When rubidium silver fluoride (RbAgF5) (P2_1, No. 4) is calculated with HSE06 hybrid DFT, the HSE06 band gap is 2.44 eV. When EuSO4 (Cmcm, No. 63) is calculated with HSE06 hybrid DFT, the HSE06 band gap is 3.64 eV. We ran HSE06 hybrid DFT on Mn2Th4As3N4 (I4/mmm, No. 139) and found that its HSE06 band gap is 0.00 eV. When sodium copper manganese fluoride (NaCuMn2F8) (P-1, No. 2) is calculated with HSE06 hybrid DFT, the HSE06 band gap is 2.43 eV. When magnesiochromite (MgCr2O4) is calculated with HSE06 hybrid DFT, the HSE06 band gap is 4.74 eV. Experimentally, MgCr2O4 (Fd-3m) has a band gap of 3.47 eV (nanostructure, UV-vis absorbance). We ran HSE06 hybrid DFT on magnesium cobalt manganese oxide (Mg2CoMnO4) (P2, No. 3) and found that its HSE06 band gap is 3.52 eV. When YCrO4 (I41/amd) is calculated with HSE06 hybrid DFT, the HSE06 band gap is 1.98 eV. We ran HSE06 hybrid DFT on lanthanum iron oxide (La4Fe3O12) (R-3, No. 148) and found that its HSE06 band gap is 0.00 eV. We ran HSE06 hybrid DFT on magnesium scandium ruthenium oxide (Mg2ScRuO6) (P1, No. 1) and found that its HSE06 band gap is 2.55 eV. We ran HSE06 hybrid DFT on lanthanum copper iron oxide (La2CuFeO6) (P2_1/c, No. 14) and found that its HSE06 band gap is 1.38 eV. We ran HSE06 hybrid DFT on nickel chromium oxide (NiCrO3) (R-3, No. 148) and found that its HSE06 band gap is 1.87 eV.